Calculated properties

RhHf (#63) by DFT (r2SCAN) → average volume per atom 17.5 Å³ per atom; vs experiment: RhHf (Pm-3m): volume 16.80 Å³/atom (diffraction)